Calculated properties

We ran DFT (r2SCAN) on tetragonal Cu2ZnSnS4 (copper zinc tin sulphide) [No. 112] and found that its formation energy is -0.57 eV/atom. Experiment gives Cu2ZnSnS4 (I-4) a formation enthalpy of -468 kJ/mol, or -0.606 eV per atom (at 298 K, by reaction calorimetry from simple sulphides).
When triclinic CaTi5Ag [No. 1] is calculated with DFT (r2SCAN), the formation energy is 0.05 eV/atom.
We ran DFT (r2SCAN) on PrNiO3 [Pnma] and found that its formation energy is -2.43 eV/atom.
When rhombohedral AcAmN2 [No. 166] is calculated with DFT (r2SCAN), the formation energy is -1.21 eV/atom.
We ran DFT-PBEsol on monoclinic YSc2Hf3N6 [No. 12] and found that its formation energy is -2.06 eV/atom.
When tetragonal SrYGa4 [No. 119] is calculated with DFT (r2SCAN), the formation energy is -0.63 eV/atom.
When tetragonal CsTaN2 [No. 122] is calculated with MS-B86bl, the formation energy is -0.79 eV/atom.
We ran GAM on orthorhombic InSc3N4 [No. 44] and found that its formation energy is -0.78 eV/atom.
When Ba6IrAu3 [P21/c] is calculated with DFT (r2SCAN), the formation energy is -0.55 eV/atom.
We ran DFT (r2SCAN) on a statistically disordered mixed crystal of Ti2In0.5Al0.5N [No. 194] and found that its formation energy is -1.24 eV/atom.
We ran DFT (r2SCAN) on Cs2RbCa2VMo2O12 [C2/c] and found that its formation energy is -2.57 eV/atom.
We ran DFT (r2SCAN) on Mn2Al3Si3O11(OH)3 [P21/m] and found that its formation energy is -2.60 eV/atom.